Simulation summary

formula & symmetry & case & functional & remark & result & expt. \\
\hline
Ta$_2$Ca$_2$O$_7$ & P2$_1$, #4 & - & r2SCAN & - & theoretical band gap 3.9 eV & - \\
VZrTe$_8$ & P422, #89 & - & PET-OMat-S (machine-learned potential) & - & lowest optical phonon at the zone centre (negative if imaginary) 60.77 cm⁻¹ & - \\
Al$_7$Pt$_6$Ti$_2$ & R$\bar{3}$, #148 & - & r2SCAN & - & density 9.83 g/cm³; energy above competing phases 45 meV/atom; cohesive energy 5.58 eV/atom; states at Fermi level 0.30 per eV per atom & - \\
(1 1 $\bar{1}$) BiSbBr$_4$Cl$_2$ surface & C2, #5 & - & optB86b-vdW & - & surface energy 0.2 J/m2 & - \\
HfTl$_2$Se$_3$ & P2$_1$/m, #11 & - & r2SCAN, of the electrons alone & - & birefringence 0.118; refractive index 3.051 & - \\
Ba$_2$O$_3$H$_3$I & P$\bar{6}$2m, #189 & - & r2SCAN & - & electronic permittivity by r2SCAN 3.35 & - \\
Co$_3$FeSc$_2$ & R$\bar{3}$m, #166 & - & r2SCAN & - & density 6.42 g/cm³; energy above competing phases -7 meV/atom; cohesive energy 4.76 eV/atom; states at Fermi level 0.65 per eV per atom & - \\
Ga$_2$ZnIr$_3$ & P4/mmm, #123 & - & a learned potential, at 300 K with vibrations, on a structure that the potential relaxed and DFT didn't & - & volume at 300 K with vibrations by a learned potential 13.73 Å³ per atom & - \\
AlOCl & Pmmn, #59 & 2D sheet, 3 layers & PET-OMat-S+D3(BJ) (machine-learned potential) & - & cleavage energy 0.2 J/m2 & - \\
kotulskite (PdTe) & - & at 1 GPa & PET-OMAD-S (machine-learned potential) & without LO-TO splitting & highest zone-center phonon frequency 193 cm-1 & - \\
AuCu3-type Tl$_3$Tm & - & - & PBEsol, fully quasi-harmonic & - & mean linear thermal expansion at 300 K in the full quasi-harmonic approximation by PBEsol 25.5 10⁻⁶/K & - \\
Be$_2$SrBaSi$_2$ & P$\bar{6}$m2, #187 & - & r2SCAN & - & formation energy -0.3 eV/atom & - \\
Sn$_4$MnMo & I422, #97 & - & r2SCAN & - & net magnetic moment 0.6 μB/atom & - \\
B$_2$O$_3$ & Cmcm, #63 & - & r2SCAN+rVV10 & - & volume 9 Å³/atom & B2O3 (P3121): volume 9.05 Å³/atom (diffraction) \\
PbSb$_2$O$_6$ & P$\bar{3}$1m, #162 & at 6 GPa & vdW-DF-cx & - & theoretical smallest direct gap 2.128 eV & - \\
AlScN$_2$ & R3m, #160 & - & PBEsol & - & volume 12 Å³/atom & - \\